Simulation summary

| Compound | Space group | Case | measured | Theory | Remark | Result |
|---|---|---|---|---|---|---|
| Cu2As | No. 225 | - | - | r²SCAN+rVV10 | - | density 7.49 g cm⁻³; cohesion energy 3.76 eV/atom; density of states at the Fermi level 0.376 per eV per atom |
| Tl4SnS3 | No. 130 | - | density = 7.84 g/cm³ (tetragonal) | r²SCAN+rVV10 | - | density 7.89 g cm⁻³ |
| TiTa3Nb4 | No. 123 | - | - | PBEsol | - | density 11.45 g cm⁻³; average nearest-neighbour interatomic distance 2.829 Å; lattice constant a 4.626 Å; lattice parameter c 6.523 Å; mean distance between the titanium site and the 8 closest atoms 2.833 Å |
| Ca2(O2)F2 | No. 12 | - | - | r²SCAN+rVV10 | - | density 3.23 g cm⁻³; energy relative to competing phases 8 meV per atom; cohesion energy 5.22 eV/atom |
| Nb3Mo5 | C2 | - | - | r2SCAN | - | density 9.586 g cm⁻³; average nearest-neighbour interatomic distance 2.749 Å; lattice constant a 5.533 Å; b-axis lattice constant 9.098 Å; lattice parameter c 5.531 Å; conventional unit cell angle β 109.3 degrees |
| Ga2SSe2 | No. 164 | - | - | rev-vdW-DF2 | - | density 5.112 g cm⁻³; average nearest-neighbour interatomic distance 2.526 Å; lattice constant a 3.676 Å; lattice parameter c 9.144 Å; mean distance between the gallium site and the 6 closest atoms 2.593 Å |
| zinc-blende GaAs | No. 216 | - | density = 5.316 g/cm³ (zincblende, 300 K), cohesive energy = 3.34 eV per atom (with the zero-point energy taken out) | r2SCAN | - | density 5.28 g cm⁻³; energy relative to competing phases -454 meV per atom; cohesion energy 3.31 eV/atom |
| Mg2CdZnS4 | No. 8 | - | - | r2SCAN | - | density 3.266 g cm⁻³; average nearest-neighbour interatomic distance 2.403 Å; lattice constant a 14.72 Å; b-axis lattice constant 3.996 Å; lattice parameter c 6.923 Å; conventional unit cell angle β 117.7 degrees |
| a-Hf0.78Si0.22O0.8N0.8 | - | - | - | r²SCAN+rVV10 | a learned potential made the glass | density 8.55 g cm⁻³ |
| LaYTiO5 | No. 62 | - | - | r²SCAN+rVV10 | - | density 5.17 g cm⁻³; energy relative to competing phases 24 meV per atom; cohesion energy 7.21 eV/atom |
| TbAlSi2 | No. 164 | - | - | r2SCAN | - | density 5.11 g cm⁻³; energy relative to competing phases 16 meV per atom; density of states at the Fermi level 0.25 per eV per atom |
| NiCu | No. 227 | - | - | r2SCAN | elastically unstable | density 9.26 g cm⁻³ |
| Pr4Rh3Cu | No. 25 | - | - | r²SCAN+rVV10 | - | density 8.40 g cm⁻³; energy relative to competing phases -2 meV per atom; density of states at the Fermi level 0.64 per eV per atom |
| KOsSi | No. 129 | - | - | optB86b-vdW | - | density 6.23 g cm⁻³; energy relative to competing phases 238 meV per atom; density of states at the Fermi level 0.55 per eV per atom |
| BaAg3Al2 | No. 191 | - | - | r²SCAN+rVV10 | - | density 6.64 g cm⁻³; energy relative to competing phases 105 meV per atom; cohesion energy 3.38 eV/atom; density of states at the Fermi level 0.58 per eV per atom |
| Sc8Zr24C | No. 123 | treated as non-magnetic | - | r2SCAN | - | density 5.60 g cm⁻³; cohesion energy 5.34 eV/atom; density of states at the Fermi level 1.354 per eV per atom |
| TiNiZn3 | No. 221 | - | - | r2SCAN | - | density 7.36 g cm⁻³; energy relative to competing phases 19 meV per atom; cohesion energy 3.02 eV/atom; density of states at the Fermi level 0.39 per eV per atom |
| B1 NaCl | - | - | density = 2.2 g/cm³ (halite), a = 5.641 Å (299 K, X-ray diffraction) | PBEsol | - | density 2.216 g cm⁻³; average nearest-neighbour interatomic distance 2.798 Å; lattice constant a 5.595 Å; mean distance between the sodium site and the 6 closest atoms 2.798 Å |
| Cr7Ge | No. 123 | - | - | r2SCAN | - | density 6.07 g cm⁻³; energy relative to competing phases 232 meV per atom; cohesion energy 3.31 eV/atom; density of states at the Fermi level 0.30 per eV per atom |
| CuZnAuSiTe4 | No. 82 | - | - | r²SCAN+rVV10 | - | density 6.53 g cm⁻³; energy relative to competing phases 57 meV per atom; cohesion energy 3.21 eV/atom |
| Sr2MnOS3 | No. 3 | - | - | r2SCAN | - | density 3.79 g cm⁻³; energy relative to competing phases 68 meV per atom; cohesion energy 4.65 eV/atom |
| La5Ru2Ga | No. 140 | - | - | r2SCAN | - | density 7.24 g cm⁻³ |
| GaGeO3 | P-31m | - | - | r2SCAN | - | density 5.08 g cm⁻³; energy relative to competing phases 44 meV per atom; cohesion energy 4.87 eV/atom |
| a-Si0.65La0.35O1.614N0.14 | - | - | - | a learned potential | - | density 3.914 g cm⁻³; atomic density (N) 68.621 atoms/nm³; ⟨CN_cation⟩ 5.102 |
| MgSe | P63/mmc | - | MgSe (phase not stated): density = 4.21 g/cm³ | r2SCAN | - | density 3.48 g cm⁻³; energy relative to competing phases 47 meV per atom |
| Co62B22Zr16 metallic glass | - | - | - | r2SCAN | a learned potential made the glass | density 7.83 g cm⁻³ |
| Ga4GeSb2Se | No. 121 | - | - | r²SCAN+rVV10 | - | density 5.39 g cm⁻³; energy relative to competing phases 27 meV per atom; cohesion energy 3.31 eV/atom |
| YZrRu | No. 62 | - | - | PBEsol | - | density 7.28 g cm⁻³; energy relative to competing phases 66 meV per atom; density of states at the Fermi level 0.89 per eV per atom |
| amorphous 42.8ZnO-41.6SnO2-15.6In2O3 (mol%) | - | - | - | r²SCAN+rVV10 | a learned potential made the glass | density 6.485 g cm⁻³; Young's modulus (Y) 117.195 GPa; ⟨CN_cation⟩ 5.294; mean bond length 2.076 Å; energy of formation -1.723 eV/atom |
| TeO3 | R-3c | - | density = 5.07 g/cm³ | SCAN | - | density 6.35 g cm⁻³ |
| NiIn | Cmmm | at 9 GPa | - | PBEsol | - | density 10.22 g cm⁻³; average nearest-neighbour interatomic distance 2.633 Å; mean distance between the indium site and the 12 closest atoms 2.771 Å |
| orthorhombic MoGe2 | - | - | MoGe2 (β, MoSi2 type, I4/mmm): density = 8.91 g/cm³ (X-ray) | r2SCAN | - | density 8.50 g cm⁻³; energy relative to competing phases -75 meV per atom; cohesion energy 4.61 eV/atom; density of states at the Fermi level 0.10 per eV per atom |